crystal & space group & case & theory & remark & result & expt. \\
\hline
hexagonal close-packed Lu & - & (0001) biaxial strain, ε = +3% & PBEsol & - & near-Fermi-level density of states (DOS, window half-width ≈ 0.2 eV) 1.615 states/eV per atom; avg. Fermi velocity vF 3.171 10⁵ m/s; directionally averaged bare plasma frequency 4.302 eV; Drude plasma frequency for light polarized in the basal plane 3.653 eV; ωp ∥ c 5.369 eV; direction-averaged ρλ 9.851 10⁻¹⁶ Ω m² & - \\
D022 VAl₃ & I4/mmm, tetragonal & under uniaxial strain of -2.4% in the [110] direction & LDA & doubtful & near-Fermi-level density of states (DOS, window half-width ≈ 0.2 eV) 0.205 states/eV per atom & - \\
rock-salt NbC & - & - & PBEsol & - & near-Fermi-level density of states (DOS, window half-width ≈ 0.2 eV) 0.358 states/eV per atom; avg. Fermi velocity vF 8.179 10⁵ m/s; shear modulus (VRH average) 220.8 GPa; Hill-averaged Young's modulus 539.0 GPa; elastic stiffness coefficient c11 721.3 GPa; elastic stiffness coefficient c12 122.0 GPa & shear modulus 198 GPa (room-temperature experiment of Brown et al. 1966), Young's modulus 580 GPa, C11 620 GPa (rock salt, single crystal), C12 200 GPa (rock salt, single crystal) \\
AlB2-type TiB₂ & - & pressure: 5 GPa & PBE & - & near-Fermi-level density of states (DOS, window half-width ≈ 0.2 eV) 0.129 states/eV per atom & - \\
α-Ti & - & - & PW91 & - & near-Fermi-level density of states (DOS, window half-width ≈ 0.2 eV) 1.114 states/eV per atom; avg. Fermi velocity vF 2.667 10⁵ m/s; directionally averaged bare plasma frequency 3.824 eV; Drude plasma frequency for light polarized in the basal plane 3.788 eV; ωp ∥ c 3.896 eV; direction-averaged ρλ 11.70 10⁻¹⁶ Ω m² & plasma energy 2.52 eV (Drude fit by eye to infrared optical constants) \\
Rb & Im3̄m, cubic & - & AM05 & - & near-Fermi-level density of states (DOS, window half-width ≈ 0.2 eV) 0.891 states/eV per atom; avg. Fermi velocity vF 7.330 10⁵ m/s & - \\
rutile NbO₂ & - & - & PBE & - & near-Fermi-level density of states (DOS, window half-width ≈ 0.2 eV) 0.521 states/eV per atom & - \\
lanthanum boride (LaB₆) & Pm3̄m, cubic & pressure: 10 GPa & PBEsol & - & near-Fermi-level density of states (DOS, window half-width ≈ 0.2 eV) 0.120 states/eV per atom & - \\
Hf₂CN & R3m, rhombohedral & - & PBEsol & - & near-Fermi-level density of states (DOS, window half-width ≈ 0.2 eV) 0.324 states/eV per atom; avg. Fermi velocity vF 5.284 10⁵ m/s; directionally averaged bare plasma frequency 4.282 eV; Drude plasma frequency for light polarized in the basal plane 4.208 eV; ωp ∥ c 4.424 eV; direction-averaged ρλ 15.27 10⁻¹⁶ Ω m² & - \\
L12 ScAl₃ & - & (110) biaxial strain, ε = -4.5% & revPBE & - & near-Fermi-level density of states (DOS, window half-width ≈ 0.2 eV) 0.341 states/eV per atom; avg. Fermi velocity vF 6.527 10⁵ m/s; energy difference ΔE with respect to the unstrained lattice 47.17 meV per atom; direction-averaged in-plane stress σip (positive for tension) -10.20 GPa & - \\
rock-salt HfC & Fm3̄m, cubic & - & LDA & - & near-Fermi-level density of states (DOS, window half-width ≈ 0.2 eV) 0.144 states/eV per atom; directionally averaged bare plasma frequency 3.474 eV; direction-averaged ρλ 28.21 10⁻¹⁶ Ω m² & - \\
yttrium carbide (YC₂) & P6/mmm, hexagonal & in the YB₂ lattice & PBE & - & near-Fermi-level density of states (DOS, window half-width ≈ 0.2 eV) 0.451 states/eV per atom & - \\
NbRe2 & I4/mmm & - & LDA & - & near-Fermi-level density of states (DOS, window half-width ≈ 0.2 eV) 0.776 states/eV per atom; avg. Fermi velocity vF 6.297 10⁵ m/s & - \\
Cu-Al compound CuAl & P6₃/mmc, hexagonal & - & r2SCAN & - & near-Fermi-level density of states (DOS, window half-width ≈ 0.2 eV) 0.299 states/eV per atom; avg. Fermi velocity vF 7.535 10⁵ m/s; shear modulus (VRH average) 51.21 GPa; Hill-averaged Young's modulus 134.9 GPa; elastic stiffness coefficient c11 176.5 GPa; elastic stiffness coefficient c12 101.7 GPa & CuAl (C2/m): Young's modulus 155 GPa \\
ordered Sn₀.₅Ge₀.₅ & F4̄3m, cubic & (001) biaxial strain, ε = +3% & WC & - & near-Fermi-level density of states (DOS, window half-width ≈ 0.2 eV) 0.074 states/eV per atom; energy difference ΔE with respect to the unstrained lattice 12.14 meV per atom; direction-averaged in-plane stress σip (positive for tension) 2.182 GPa & - \\
hcp Y & P63/mmc & - & LDA & - & near-Fermi-level density of states (DOS, window half-width ≈ 0.2 eV) 1.916 states/eV per atom; avg. Fermi velocity vF 2.587 10⁵ m/s & - \\